crystal  symmetry  system  method  V/N [Å^3/atom]  experiment
V3Cr  Fm-3m  -  AM05  12  -
Ti2AlN  P63/mmc  -  WC  13  -
Rb2GeCl6  Fm-3m  -  vdW-DF-cx  27  -
T-YNbO4  -  -  r2SCAN  12  YNbO4 (C2/c): volume = 12.22 Å³/atom (diffraction)
Gd2Co3Ga  R-3m  -  r2SCAN  16  -
Si2N  P42/mnm  -  PBEsol  19  -
Cs2SrVI6  P2_1/c  -  PBE  45  -
CuZn4Te4Br  Cm  -  r²SCAN+rVV10  27  -
NaCl-type ScSe  -  -  SevenNet-l3i5 (machine-learned potential)  21  volume = 20.09 Å³/atom (diffraction)
HgCl  P2_1/c  -  r²SCAN+rVV10  26  HgCl (I4/mmm): volume = 27.35 Å³/atom (diffraction)
quadruple perovskite YbCu3Mn4O12  -  -  r2SCAN  9  -
LaMnSbO  P4/nmm  -  r2SCAN  22  -
AgAl3Te5  C2  -  r2SCAN  32  -
Cu3Au-type PtCu3  -  -  PBEsol  12  -
Rb2Ti2O5  C2/m  -  r²SCAN+rVV10  16  -
Ca2NiN2  I4/mmm  -  r2SCAN  15  volume = 15.56 Å³/atom (297 K, diffraction)
Be2TiN2  P63/mmc  -  PBE  8  -
Sr7Ag3  P6_3mc  -  r2SCAN  41  -
AcHfTaO6  P312  -  r2SCAN  15  -
Rb2AgInF6  Fm-3m  -  HSE06  18  -
MoSe2  R3m  -  HSE06+D3  19  -
Ba5Ca3Nb9O27  Cm  -  r2SCAN  14  -
RbInH2  C2/m  -  r2SCAN  26  -
AlBr3  P2_1/c  -  r²SCAN+rVV10  32  volume = 34.16 Å³/atom (293 K, diffraction)
hexagonal VB2  -  +0.75% uniaxial strain along [11-20]  PET-OMAD-S (machine-learned potential)  8  unstrained VB2 (P6/mmm): volume = 7.82 Å³/atom (diffraction)
Bi2Te3  R-3m  -  PBE  37  volume = 33.87 Å³/atom (diffraction)
ferroelectric orthorhombic HfO2  -  -  SCAN  11  HfO2 (P21/c): volume = 11.53 Å³/atom (diffraction)
CsPd4SiP2  P4/mmm  -  r2SCAN  20  -
NiTeO4  P2_1/c  -  r²SCAN+rVV10  11  -
SrTa2F12  P2/m  -  r²SCAN+rVV10  17  -
K2Te3  Pnma  -  r2SCAN  38  volume = 38.32 Å³/atom (diffraction)
KPS3  R3c  -  r²SCAN+rVV10  28  -